DFT results

## Co₃Ni₄Rh (space group C2/m, #12)
r2SCAN results
saturation magnetization: 1.24 T
spin polarisation P(EF): -69 %

## KLiCrO4 (space group Pna21)
r2SCAN results
elastic modulus c11: 51.2 GPa
elastic modulus c12: 21.9 GPa
elastic modulus c13: 20.7 GPa
elastic modulus c22: 47.6 GPa
elastic modulus c23: 19.9 GPa
elastic modulus c33: 53.6 GPa

## SrBi₅O₉ (space group P1, #1)
r2SCAN+rVV10 results
sliding energy barrier: 11.55 meV/Å²

## zinc-blende ZnO
r2SCAN results
volume per atom: 11.8 Å^3/atom
measured: ZnO (P63mc): volume = 11.90 Å³/atom (293 K, diffraction)

## K₂CmF₆ (space group Immm, #71)
r2SCAN results
energy above the convex hull: 0.0 meV atom⁻¹
atomisation energy per atom: 4.57 eV per atom
crystal density: 4.85 g cm⁻³
total magnetic moment: 6 μB per formula unit
formation energy per atom including spin-orbit coupling: -3.396 eV per atom

## TiRuIr₂ (space group P4/mmm, #123)
r2SCAN results
electric field gradient Vzz at Ti: -0.18 ×10²¹ V/m²
quadrupole asymmetry parameter for titanium: 0.00
modulus of the titanium nuclear quadrupole coupling e²Qq/h: 1.05 MHz
highest NQR transition frequency for Ti: 0.224 MHz
quadrupole asymmetry parameter for ruthenium: 0.00

## HfAu₄ (space group I4/m, #87)
r2SCAN results
⟨V_Bader⟩(Hf): 12.6 Å³
⟨V_Bader⟩(Au): 19.1 Å³

## KTaSb₂O₆ (space group Pmm2, #25)
r2SCAN with the gap of HSE06, with independent particles results
film k at 193 nm: 1.20
real part of the film's complex refractive index at 193 nm: 2.34

## SrHfO₃(010) (Pnma)/LaCuO₂(011̄2) (R3̄m) interface
r2SCAN+rVV10 results
separation work: 1.39 J m-2
closest atomic contact across the interface: 2.13 Å
interface dipole: 1.01 eV

## rock-salt CsF
B3LYP results
theoretical electronic band gap: 7.32 eV
measured: band gap = 9.8 eV (single crystal, direct)

## FePt₉Sn₂ (space group P4/mmm, #123)
r2SCAN results
distance between the nearest iron and platinum atoms: 2.74 Å
smallest platinum–platinum separation d_min: 2.74 Å
distance between the nearest platinum and tin atoms: 2.81 Å

## Ge₄SiS₆ (space group Cc, #9)
r2SCAN results
remark: signs depend on the cell's orientation
SHG tensor component d33: -14.7 pm/V
SHG tensor component d11: -11.4 pm/V
SHG tensor component d31: 7.59 pm/V
SHG tensor component d32: 6.98 pm/V
SHG tensor component d13: 1.66 pm/V
SHG tensor component d12: 1.12 pm/V

## Co2GaAl (space group P4/mmm)
r2SCAN results
Im(ε) at 633 nm: 16

## SrMoO₄ (space group C2/c, #15), at the lattice parameters of HgMoO₄
r2SCAN results
remark: without LO-TO splitting
highest-frequency Γ mode without LO–TO splitting: 893 cm-1
measured: unstrained SrMoO4 (I41/a): highest zone-centre phonon = 887 cm⁻¹ (powder, Raman)

## FePt₆Zn₅ (space group Immm, #71)
r2SCAN results
electric field gradient Vzz at Fe: -1.27 ×10²¹ V/m²
quadrupole asymmetry parameter for iron: 0.39

## BaSr₂TiO₅ (space group Immm, #71)
r2SCAN results
electron density-of-states effective mass: 2.3 m_0
CB effective density of states at 300 K: 8.5e+19 per cm³
energy separation between the two lowest conduction bands: 0.05 eV
effective hole mass: 2.2 m_0
hole DOS mass mdh: 3.6 m_0
effective valence band density of states (300 K): 1.7e+20 per cm³